NaHSe (Ama2) / r2SCAN meta-GGA / theoretical density: 2.26 g/cm³ / ΔE vs. competing phases: 6 meV/atom / cohesive energy E_c: 2.68 eV/atom
Ge2SiH (P1) / r2SCAN+rVV10 / theoretical density: 4.02 g/cm³ / ΔE vs. competing phases: 29 meV/atom / cohesive energy E_c: 3.79 eV/atom
Mn2PbO4 (Ama2) / r2SCAN+U / theoretical density: 7.19 g/cm³ / ΔE vs. competing phases: 64 meV/atom
Rb2PdTeO5 (Imma) / r2SCAN meta-GGA / theoretical density: 5.79 g/cm³ / cohesive energy E_c: 3.68 eV/atom
TcCrCl6 (R3) / r2SCAN+U / theoretical density: 3.11 g/cm³ / ΔE vs. competing phases: 18 meV/atom
In2ZrBr6 (P4/mnc) / r2SCAN meta-GGA / theoretical density: 4.48 g/cm³ / ΔE vs. competing phases: -28 meV/atom / cohesive energy E_c: 3.31 eV/atom
rock-salt SnSb (Fm-3m) / r2SCAN+rVV10 / theoretical density: 7.02 g/cm³ / cohesive energy E_c: 3.14 eV/atom / D(E_F): 0.37 per eV per atom; vs measured: density 6.94 g/cm³ (B1)
AgSbO3 (Fd-3m) / r2SCAN+rVV10 / theoretical density: 6.85 g/cm³ / ΔE vs. competing phases: -49 meV/atom / cohesive energy E_c: 4.10 eV/atom
YCaCsF6 (F-43m) / r2SCAN meta-GGA / theoretical density: 3.54 g/cm³ / cohesive energy E_c: 5.37 eV/atom
BiHoBa2O6 (R-3) / r2SCAN meta-GGA / theoretical density: 7.84 g/cm³ / ΔE vs. competing phases: -94 meV/atom
KPdCrF6 (R3) / r2SCAN+U / theoretical density: 3.86 g/cm³ / ΔE vs. competing phases: 32 meV/atom
GaFe4ZnO8 (R3m) / r2SCAN+U / theoretical density: 5.39 g/cm³ / ΔE vs. competing phases: 36 meV/atom
PdUGe (Pnma) / r2SCAN meta-GGA / theoretical density: 11.46 g/cm³ / ΔE vs. competing phases: -125 meV/atom / cohesive energy E_c: 5.14 eV/atom / D(E_F): 0.63 per eV per atom
Pt3NiS4 (Cmmm) / r2SCAN meta-GGA / theoretical density: 8.95 g/cm³ / ΔE vs. competing phases: 15 meV/atom / cohesive energy E_c: 4.70 eV/atom
Sc2B3C9 (Pm) / DFT (PBE) / theoretical density: 2.98 g/cm³ / cohesive energy E_c: 7.21 eV/atom
Pt5Ba (P6/mmm) / r2SCAN meta-GGA / theoretical density: 15.90 g/cm³ / cohesive energy E_c: 5.64 eV/atom / D(E_F): 0.50 per eV per atom; vs measured: density 16.21 g/cm³ (CaCu5 type, X-ray density, X-ray powder diffraction)
CoNiCa2N2 (Pmmm) / r2SCAN meta-GGA / theoretical density: 4.24 g/cm³ / cohesive energy E_c: 4.58 eV/atom
Sn3Ni4P9 (R3) / r2SCAN meta-GGA / theoretical density: 5.38 g/cm³ / ΔE vs. competing phases: 82 meV/atom / cohesive energy E_c: 3.93 eV/atom / D(E_F): 0.37 per eV per atom
AuLaSb2 (P4/nmm) / DFT (PBE) / theoretical density: 9.04 g/cm³ / ΔE vs. competing phases: 27 meV/atom / cohesive energy E_c: 3.94 eV/atom / D(E_F): 0.40 per eV per atom
FeSi (I-4m2) / r2SCAN meta-GGA / theoretical density: 5.28 g/cm³ / ΔE vs. competing phases: 474 meV/atom / cohesive energy E_c: 4.47 eV/atom / D(E_F): 0.52 per eV per atom; vs measured: FeSi (ε (cubic), P213): density 6.2 g/cm³ (300 K)
ZrCs2SCl4 (P4/mmm) / r2SCAN meta-GGA / theoretical density: 3.14 g/cm³ / ΔE vs. competing phases: 12 meV/atom / cohesive energy E_c: 4.10 eV/atom
Zn17Lu2 (R-3m) / r2SCAN meta-GGA / theoretical density: 8.43 g/cm³ / ΔE vs. competing phases: -25 meV/atom / cohesive energy E_c: 2.01 eV/atom / D(E_F): 0.21 per eV per atom
YLiS2 (R-3m) / DFT (PBEsol) / theoretical density: 3.388 g/cm³ / ⟨d_NN⟩: 2.692 Å / lattice parameter along the a axis: 3.862 Å / unit-cell edge length c: 18.21 Å / average nearest-neighbor distance at the 6-coordinate S site: 2.697 Å; vs measured: a = 3.898, c = 18.56 Å
AlFeLiH6 (F-43m) / r2SCAN meta-GGA / theoretical density: 2.91 g/cm³ / ΔE vs. competing phases: 45 meV/atom / cohesive energy E_c: 2.84 eV/atom
Mg4Ca3Si4 (Immm) / r2SCAN meta-GGA / theoretical density: 2.27 g/cm³ / ΔE vs. competing phases: 16 meV/atom / cohesive energy E_c: 3.31 eV/atom / D(E_F): 0.11 per eV per atom
B2 AlCo (Pm-3m) / DFT (PBEsol) / theoretical density: 6.346 g/cm³ / ⟨d_NN⟩: 2.444 Å / lattice parameter along the a axis: 2.822 Å / average nearest-neighbor distance at the 12-coordinate Co site: 2.570 Å; vs measured: density 6.04 g/cm³, a = 2.87 Å (β, cP2)
V2ZnO4 (I4_1/a) / r2SCAN+U / theoretical density: 5.16 g/cm³ / ΔE vs. competing phases: -60 meV/atom; vs measured: V2ZnO4 (spinel, Fd-3m): density 5.16 g/cm³ (X-ray density)
InBiS2 (P2_1/m) / r2SCAN+rVV10 / theoretical density: 6.10 g/cm³ / ΔE vs. competing phases: 23 meV/atom / cohesive energy E_c: 3.39 eV/atom / D(E_F): 0.01 per eV per atom
KNaTiO3 (C2/c) / r2SCAN meta-GGA / theoretical density: 3.07 g/cm³ / ΔE vs. competing phases: -18 meV/atom / cohesive energy E_c: 5.20 eV/atom
WTiC2 (R-3m) / r2SCAN meta-GGA / theoretical density: 10.42 g/cm³ / ΔE vs. competing phases: 92 meV/atom / cohesive energy E_c: 7.47 eV/atom / D(E_F): 0.29 per eV per atom
EuLaSi4 (I-4m2) / r2SCAN meta-GGA / theoretical density: 5.21 g/cm³ / cohesive energy E_c: 4.77 eV/atom / D(E_F): 0.416 per eV per atom
Mn5Na2Cl12 (C2/m) / r2SCAN+U+rVV10 / theoretical density: 2.69 g/cm³